Simulation summary

Task: estimate the r2SCAN result for Li₂PtSi₃ in P6₃/mmc.
Answer: volume 14.4 Å³ per atom

Q: What does PET-OMAD-S (machine-learned potential) give for Ti₇NbN₈ in C2/m (uniaxial [100] strain of +2%)?
A: The energy relative to the unstrained cell is 3.512 meV/atom and the uniaxial stress, positive in tension is 5.852 GPa.

Task: estimate the phonons alone in r2SCAN, at 300 K result for CaZn₂ in Imma.
Answer: mean free path of electrons at 300 K in r2SCAN 7.9 nm

Q: What does PBEsol, harmonic give for ScAuSi in P6̄m2 (element: Au)?
A: The root-mean-square displacement of Au along one axis at 298 K by PBEsol is 0.074 Å.

Q: What does MACE-MPA-0 (machine-learned potential) give for AgMoO₃ in Pm3̄m (remark: without LO-TO splitting)?
A: The highest zone-center phonon frequency is 441 cm⁻¹.

Experiment gives TiB2 (P6/mmm) a volume of 8.55 Å³/atom (diffraction).
Q: What does PBEsol give for hexagonal TiB₂?
A: The volume is 8.4 Å³ per atom.

Task: estimate the r2SCAN result for LiCa₄Rh₃H₁₂ in Im3̄m.
Answer: resistivity at 300 K 7.2 μΩ cm

Experimentally, unstrained Ag (fcc, Fm-3m) has a resistivity of 1.6 μΩ cm (293 K).
Q: What does r2SCAN give for Ag in Fm-3m (+4.5% shear strain between [001] and [110])?
A: The resistivity at 300 K is 1.8 μΩ cm.

Task: estimate the r2SCAN result for Ca₄Gd₃At₁₇ in P1 (remark: the magnetic order is undecided).
Answer: largest atomic moment 7.03 μB, magnetisation 0.20 T and lead of parallel spins over the best other order 0.0 meV per magnetic atom

Q: What does HSE06 give for CsAgRe₂O₈ in P3̄m1?
A: The calculated band gap is 4.82 eV.

Q: What does PBE give for ilmenite-type ZnGeO₃ in R3̄?
A: The formation energy is -1.55 eV per atom.

Q: What does rev-vdW-DF2 give for a neutral Al vacancy (next to 1 Ir, 3 Mo and 6 Ru) in MoRu2Ir2Al4 in P3m1 (36-atom cell, from the pure elements) (remark: doubtful: it includes the strain energy of another functional's geometry)?
A: The formation energy is -0.45 eV.